Calculated properties

| formula | symmetry | system | functional | result | experimental value |
|---|---|---|---|---|---|
| ScO2 | C2/m | - | DFT-HSE06 | theoretical smallest valence-to-conduction band gap at the same k-point 5.407 eV | - |
| MgCs2SiTeSe3 | Cm, no. 8 | - | r2SCANh | theoretical smallest valence-to-conduction band gap at the same k-point 3.504 eV; 50th-percentile optical transition energy 6.789 eV | - |
| C9H7P3 | P-1, no. 2 | (001) plane strained biaxially by +2% | HSE06+D3 | theoretical smallest valence-to-conduction band gap at the same k-point 1.936 eV; E_strain -0.235 meV/atom; average in-plane stress (σxx + σyy)/2 (tensile > 0) 0.204 GPa | - |
| chalcopyrite zinc tin diphosphide | - | - | PBE0 | theoretical smallest valence-to-conduction band gap at the same k-point 2.285 eV | band gap = 1.62 eV |
| Ca3HfZr2N6 | C2/m | (100) surface, 14.1 Å film | HSEsol | theoretical smallest valence-to-conduction band gap at the same k-point 1.466 eV | - |
| wurtzite-derived Mg2SbN3 | Cmc2_1, no. 36 | - | DFT-HSE06 | theoretical smallest valence-to-conduction band gap at the same k-point 2.717 eV | - |
| ordered LiMgSb0.5As0.5 | P4mm, no. 99 | - | DFT-HSE06 | theoretical smallest valence-to-conduction band gap at the same k-point 1.310 eV | - |
| InScZnO4 | R3m, no. 160 | (0001) plane strained biaxially by -1% | DFT-r2SCAN | theoretical smallest valence-to-conduction band gap at the same k-point 2.322 eV | - |
| ordered Rb0.5K2.5P | P3m1, no. 156 | - | DFT-PBEsol | theoretical smallest valence-to-conduction band gap at the same k-point 0.327 eV | - |
| ordered Cd0.5Zn0.5S | Pna2_1, no. 33 | (110) face, 10.3 Å thick layer | DFT-HSE06 | theoretical smallest valence-to-conduction band gap at the same k-point 2.663 eV | - |
| α-gallia | - | - | DFT-HSE06 | theoretical smallest valence-to-conduction band gap at the same k-point 4.854 eV; directional harmonic mean hole mass ⟨1/mh*⟩⁻¹ 1.273 m0 | smallest direct gap = 5.32 eV (corundum) |
| In3GaP4 | Amm2 | +1.5% biaxial strain in the (001) plane | DFT-r2SCAN | theoretical smallest valence-to-conduction band gap at the same k-point 0.859 eV | In0.75Ga0.25P (P63mc): band gap = 1.6 eV (nanostructure, 10 K, photoluminescence assigned to band-to-band emission) |
| cinnabar-type mercuric selenide | - | +3% biaxial strain in (11-20), no Poisson relaxation | mBEEF | theoretical smallest valence-to-conduction band gap at the same k-point 1.425 eV | unstrained HgSe (F-43m): band gap = 0.0 eV (zero-gap material) |
| ordered Li4Sn0.5Si0.5O4 | Amm2, no. 38 | - | DFT-HSE06 | theoretical smallest valence-to-conduction band gap at the same k-point 5.302 eV | - |
| tungsten dinitride | P6_422, no. 181 | (10-11) face, 7.9 Å thick layer | DFT-HSE06 | theoretical smallest valence-to-conduction band gap at the same k-point 1.294 eV | - |
| LaBiO3 | P-3m1, no. 164 | - | DD-r2SCANH | theoretical smallest valence-to-conduction band gap at the same k-point 3.989 eV | - |
| Sc2Si4O11 | P-1 | -1.6% uniaxial strain along [100] | HSE06+D3(BJ) | theoretical smallest valence-to-conduction band gap at the same k-point 5.957 eV | - |
| zinc indium selenide | P-42m, no. 111 | - | HISS | theoretical smallest valence-to-conduction band gap at the same k-point 2.268 eV; directional harmonic mean hole mass ⟨1/mh*⟩⁻¹ 0.367 m0; G_VRH 23.07 GPa; polycrystalline Young's modulus (Hill) 58.38 GPa; elastic stiffness c11 60.90 GPa; elastic stiffness c12 33.48 GPa | ZnIn2Se4 (alloy, I-42m): smallest direct gap = 1.82 eV |
| double perovskite MgLa2GeO6 | - | (0001) plane strained biaxially by -1% | DD-PBE0 | theoretical smallest valence-to-conduction band gap at the same k-point 6.627 eV | - |
| Cu2Bi2O2SSe | P4mm, no. 99 | - | HISS | theoretical smallest valence-to-conduction band gap at the same k-point 1.841 eV; directional harmonic mean hole mass ⟨1/mh*⟩⁻¹ 0.593 m0 | BiCuOS0.5Se0.5 (alloy, P4/nmm): band gap = 0.89 eV (infrared diffuse reflectance) |
| Sr2CaO3 | P-3m1 | +1% biaxial strain in the (0001) plane, other dimensions held | GW (G₀W₀@HSE06) | theoretical smallest valence-to-conduction band gap at the same k-point 5.968 eV | - |
| Ca3SbBr3 | Pm-3m, no. 221 | - | TASK | theoretical smallest valence-to-conduction band gap at the same k-point 2.822 eV | - |
| ordered W0.5Mo0.5Se0.25Te1.75 | Cm, no. 8 | - | rev-vdW-DF2 | theoretical smallest valence-to-conduction band gap at the same k-point 0.882 eV | - |
| K3SeO4F | I4/mcm | - | DFT-HSE06 | theoretical smallest valence-to-conduction band gap at the same k-point 6.257 eV | - |